Simulation summary

Experiment gives Br2Hg3Se2 (C2/m) a = 17.529, b = 9.408, c = 9.775 Å (on the paper's own axes). Within DFT (r2SCAN), monoclinic Br2Hg3Se2 (C2/m) is found to have a lattice parameter a of 17.875 Å, a unit-cell edge length b of 9.519 Å, a lattice parameter c of 9.943 Å and a β of 90.64 degrees.

Ru5Zn2B4 (Pbam) was studied in DFT (r2SCAN), where its N(E_F) equals 0.37 per eV per atom.